Calculated properties

[AM05] Sn3SeTe2 [P-3m1]: atomic volume = 30.1 Å³/atom
[DFT-HSE06] Mg3CoMn6O16 [P3m1] (remark: not the ground state): atomic volume = 10.1 Å³/atom
[DFT-r2SCAN] tetragonal NbCoGa2 [P4/mmm]: atomic volume = 14.0 Å³/atom
[DFT-r2SCAN] orthorhombic Mn5Fe [Amm2]: atomic volume = 10.3 Å³/atom
[DFT-PBEsol] Sr2CuS3 [Immm]: atomic volume = 22.8 Å³/atom
[DFT-HSE06] monoclinic ZrTi2WC4 [C2/m]: atomic volume = 10.7 Å³/atom
[DFT-PBEsol] monoclinic Os3Pd4 [C2/m]: atomic volume = 14.2 Å³/atom
[PET-OMat-S (machine-learned potential)] CaFe2Si2 [Fmmm] (remark: doubtful: it relaxed to a cell whose proportions differ from the given one's by over 8%): atomic volume = 15.4 Å³/atom
[PET-OMat-S (machine-learned potential)] monoclinic Sc2SiGeO7 [Cm], -2.25% biaxial strain in the (001) plane: atomic volume = 12.1 Å³/atom
[DFT-PBEsol] cubic MoCl3 [Pm-3m], at 0.5 GPa: atomic volume = 26.1 Å³/atom; vs experiment: MoCl3 (C2/c) at ambient pressure: volume = 22.32 Å³/atom (diffraction)
[r2SCAN+rVV10] monoclinic Y6Si2SbTe3 [C2/m]: atomic volume = 28.0 Å³/atom
[DFT-r2SCAN] trigonal VMnCAs [P-3m1]: atomic volume = 11.8 Å³/atom
[DFT-r2SCAN] trigonal CsKTcF6 [P-31c]: atomic volume = 22.3 Å³/atom
[WC] In3Ga2AsSb4 [R3m], +0.5% biaxial strain in the (0001) plane: atomic volume = 31.6 Å³/atom
[PET-OMAD-S (machine-learned potential)] tetragonal Ag4SO5 [I4/m]: atomic volume = 11.6 Å³/atom
[DFT-r2SCAN] Bi2Ru2O7 [Fd-3m]: atomic volume = 12.5 Å³/atom